compound, space group, system, theory, result, observed
CaTaN₂, R3̄m, -, GGA-PBEsol, energy of formation -1.39 eV/atom, "formation enthalpy -643.7 kJ/mol, or -1.668 eV/atom (powder, high-temperature oxide melt drop solution calorimetry)"
Mn₃PtO₈, R3̄m, evaluated at temperature T = 600 K, r²SCAN+U+rVV10, lattice thermal conductivity within one 100 nm grain (a) 22 W/(m K); lattice thermal conductivity within one 100 nm grain (b) 22 W/(m K); lattice thermal conductivity within one 100 nm grain (c) 1.5 W/(m K), -
HfFeIrGa, F4̄3m, -, r²SCAN, mean on site force constant (Hf) 258 N/m; mean on site force constant (Fe) 143 N/m; mean on site force constant (Ir) 228 N/m; mean on site force constant (Ga) 127 N/m, -
LiBaInBr₄, P2₁/m, -, r²SCAN+rVV10, field gradient Vzz (Li) -0.028 ×10²¹ V/m²; field gradient's asymmetry (Li) 0.89; quadrupole coupling size (Li) 0.027 MHz; highest NQR line (Li) 0.015 MHz; field gradient Vzz (Ba) -7.60 ×10²¹ V/m²; field gradient's asymmetry (Ba) 0.37, -
Y₂Mg₃Pd₄, P3̄m1, -, r²SCAN, volume 19.3 Å³/atom, -
Lu4Ti3O12, P1, -, r²SCAN, shear modulus 81 GPa; Young's modulus 207 GPa, -
C₅H₇N₅O₂S, P2₁/c, -, HSE, calculated least direct gap 4.15 eV; calculated band gap with spin-orbit coupling 4.13 eV, -
CaPd₂PtB, P4mm, -, r²SCAN, quadrupole coupling size (Pd) 84.9 MHz; highest NQR line (Pd) 23.1 MHz; field gradient Vzz (B) -1.00 ×10²¹ V/m²; field gradient's asymmetry (B) 0.00; quadrupole coupling size (B) 0.983 MHz; highest NQR line (B) 0.491 MHz, -